Au1 Bi1 Na2 in #63 by r²SCAN → B$_{0}$ 26 GPa
GaBAs2 in R3m, -0.75% biaxial strain in the (0001) plane by r²SCAN → strain energy 1.332 meV/atom, half-trace of the in-plane stress tensor (compression negative) -1.638 GPa
Li1 Mn1 Na1 Te2 in #156 by r²SCAN → ρ 4.15 g/cm^3, decomposition energy (negative if stable) -8 meV/atom, E$_{coh}$ 3.05 eV/atom
φ-AgIn2 in I4/mcm, at 4 GPa by revPBE → mean density of states in a window of roughly ±0.2 eV centred on E$_{F}$ 0.399 states/eV per atom
Ag1 Lu1 S2 in #109, element: Ag by PET-MAD, harmonic (on a structure that the potential relaxed and DFT didn't) → lowest zone-center optical phonon frequency (MLIP, imaginary shown as negative) 20 cm-1, maximum phonon frequency at Γ from a machine-learned interatomic potential (no NAC) 290 cm-1, MLIP-predicted frequency of the softest cell-doubling mode (negative for an unstable mode) 18 cm-1, MLIP maximum phonon frequency 350 cm-1
Ag7 Tc2 Ti3 in #123 by r²SCAN → 300 K resistivity of 8-nm-wide square nanowires calculated with the r²SCAN functional 29.1 μΩ-cm
Ca$_{3}$PCl$_{3}$ perovskite by HSE → theoretical energy band gap 2.8 eV
Ag1 P1 Sb3 Sn5 in #160 by rev-vdW-DF2 → atomic volume 27 Å3/atom
Li1 Mn1 P1 in #129 by HSE → theoretical energy band gap 1.5 eV
rock-salt calcium sulfide in #225, +2.4% biaxial strain in the (001) plane, other dimensions held by GW (G0W0@PBE) → theoretical smallest valence-to-conduction band gap at the same k-point 5.041 eV [experiment: unstrained CaS (Fm-3m): smallest direct gap = 5.34 eV]
Al1 Sc1 Si1 in #63 by r²SCAN → width of the energy window where the principal components of Re ε differ in sign 0.00 eV, CIE 1976 a,b chroma 4, lightness index L* 79, CIE a* -1, CIELAB b* 3, lowest of the three principal plasma energies 3.18 eV
O6 W2 Zr1 in #136 by r²SCAN → E$_{form}$ -2.5 eV/atom
LiSc2NiSi2 in P-62m by r²SCAN (remark: the magnetic order is undecided) → magnetic moment per atom 0.1 μ_B/atom
Na2(N3)Br in P21/c by r²SCAN+rVV10 → magnetic moment per atom 0.0 μ_B/atom
Ge1 Pt2 Sc1 in #63 by r²SCAN → ρ 12.67 g/cm^3, decomposition energy (negative if stable) -10 meV/atom, E$_{coh}$ 5.86 eV/atom, density of states at the Fermi level 0.28 per eV per atom
CsKSn2O3 in Cm by a switching path (energies and Berry phases in r²SCAN) → theoretical polarization switching field 9.1 MV/cm